Computed values

Calculations on CaPdAl₂ in Cmcm with r2SCAN yield a volume of 20.0 Å3/atom.
Calculations on Mg₃CdZn₃O₇ in R3m (ε_biax = +2.4% in the (0001) plane) with r2SCAN yield a volume of 12.8 Å3/atom.
Calculations on WCoCuAl in P4mm with SOGGA yield a volume of 12.5 Å3/atom.
In experiments on Mg3BN3 (P63/mmc), the volume is 12.46 Å³/atom (diffraction). With HSE06, we obtain for Mg₃BN₃ in P4/mmm a volume of 10.6 Å3/atom.
With r²SCAN+rVV10, we obtain for C12H12Cl2N2O3 in P-1 a volume of 10.1 Å3/atom.
Experiment gives C5H6OS2 (P21/c) a volume of 11.41 Å³/atom (100 K, diffraction). Calculations on C₅H₆OS₂ in P2₁/c with r²SCAN+rVV10 yield a volume of 10.8 Å3/atom.
Calculations on Hf3O5 in C2/m with r2SCAN yield a volume of 13.3 Å3/atom.
With r2SCAN, we obtain for Sc₃Np(BO₃)₄ in C2 a volume of 11.0 Å3/atom.
Calculations on ordered Sr₀.₅Ca₀.₅AgAs in P3̄m1 with r²SCAN+rVV10 yield a volume of 23.1 Å3/atom.
With r2SCAN, we obtain for Y₂VB₆ in P6/mmm a volume of 10.7 Å3/atom.
Measurements on Rb2CaH4 (I4/mmm) find a volume of 21.43 Å³/atom (diffraction). With r2SCAN, we obtain for Rb2CaH4 in I4/mmm a volume of 21.2 Å3/atom.
Calculations on Hf₃Co₄P₄ in Immm with r2SCAN yield a volume of 13.0 Å3/atom.
Calculations on YRhAs in P2₁/m with r2SCAN yield a volume of 18.4 Å3/atom.
With r2SCAN, we obtain for Sr5O4 in I4/mmm a volume of 22.9 Å3/atom.
Calculations on YPt₃P in P4mm (ε_biax = -2% in the (001) plane) with r²SCAN+SOC yield a volume of 16.9 Å3/atom.
With BEEF-vdW, we obtain for YAlO₂S in P4mm a volume of 14.9 Å3/atom.